First-principles data

Task: estimate the HSE result for interstitial Mg in amorphous InGaZnO4 (mean over sites) (remark: this method failed its lab check; a learned potential made the glass; only 1 of 6 sites gave a value).
Answer: (2+/0) level relative to the valence band maximum 3.12 eV and (2+/0) level's depth below the conduction band minimum -0.34 eV

Q: What does r²SCAN give for wurtzite AlAs?
A: The lowest optical phonon frequency at Γ (imaginary shown as negative) is 76.62 1/cm, the directionally averaged lattice thermal conductivity κL at 300 K is 90.43 W/(m K), the κ_lat ⊥ c at 300 K is 91.09 W/(m K), the c-axis lattice thermal conductivity at 300 K is 89.10 W/(m K) and the isotropic average of the lattice thermal conductivity tensor at 300 K in the absence of isotopic disorder is 90.43 W/(m K).
As measured, AlAs (F-43m) has a thermal conductivity of 91 W/(m K) (300 K, handbook value). As measured, AlAs (zincblende, F-43m) has a thermal conductivity of 0.8 W/(cm K) and a thermal conductivity of 0.91 W/(cm K) (300 K).

Q: What does r²SCAN give for a neutral Sb-site vacancy (V_{Sb}) in Ca2Pd3Sb4 in I4/mmm, #139 (Sb-rich)?
A: The defect formation energy is 0.77 eV.

Task: estimate the r2SCAN+SOC result for hole-type charge carriers in Ca2SiS4 in Pnma, #62.
Answer: (S²σ/τ)_max at T = 300 K 7.5 ×10¹⁰ W/(m K² s), (S²σ/τ)_max at T = 600 K 13 ×10¹⁰ W/(m K² s) and (S²σ/τ)_max at T = 900 K 17 ×10¹⁰ W/(m K² s)

Task: estimate the r2SCAN+rVV10 result for MoO2(TeO3) in P2_1/c, #14.
Answer: 4d orbital population per Mo atom (occupied states) 3.4, molybdenum 4d band centre (filled states only, valence band top at zero) -4.19 eV, 5s orbital population per Te atom (occupied states) 1.4, tellurium 5s band centre (filled states only, valence band top at zero) -7.81 eV, 5p orbital population per Te atom (occupied states) 1.7 and tellurium 5p band centre (filled states only, valence band top at zero) -4.54 eV

Task: estimate the r2SCAN+rVV10 result for BeSnSb2 in I-42d, #122.
Answer: r.m.s. amplitude of thermal vibration of Be along the c-axis at T = 298 K 0.107 Å, rms displacement of Be perpendicular to c at 298 K 0.110 Å, r.m.s. amplitude of thermal vibration of Sn along the c-axis at T = 298 K 0.103 Å, rms displacement of Sn perpendicular to c at 298 K 0.100 Å, r.m.s. amplitude of thermal vibration of Sb along the c-axis at T = 298 K 0.097 Å and rms displacement of Sb perpendicular to c at 298 K 0.098 Å

Q: What does r2SCAN and r2SCAN+rVV10 give for Sr2Se3 in C2/c?
A: The static k value is 16.6.

Q: What does r2SCAN+D4 give for CdI2-type NiTe2?
A: The theoretical density is 7.67 g/cc and the total DOS at the Fermi energy is 0.51 per eV per atom.
Experiment gives NiTe2 (P-3m1) a density of 7.65 g/cm³ (CdI2 type, powder, pycnometric density, pycnometry).

Task: estimate the r²SCAN result for Al substituting for Ga in GaGeO3 in P-31m (1 in 6).
Answer: substitution energy E_sub -3.25 eV

Q: What does r²SCAN give for a complex of C at the O position and Li at an interstitial site (C_{O}–Li_{i}) in monoclinic HfO2 in P2_1/c, #14?
A: The metastable (4+/3+) level relative to the valence band maximum is 1.83 eV, the metastable (3+/2+) level relative to the valence band maximum is 1.79 eV and the metastable (2+/+) level relative to the valence band maximum is 1.90 eV.

Task: estimate the r²SCAN result for Ga substituting for Ni in HfNi2Si2 in I4/mmm (1 in 10).
Answer: unit cell dimension a 3.715 Å, lattice parameter c 9.796 Å, average nearest-neighbor distance at the 4-coordinate dopant site 2.399 Å and atomic volume change ΔΩ/Ω0 1.346 %

Q: What does HSE give for CrIr5 in P-62m, #189?
A: The enthalpy of formation is 0.10 eV atom⁻¹.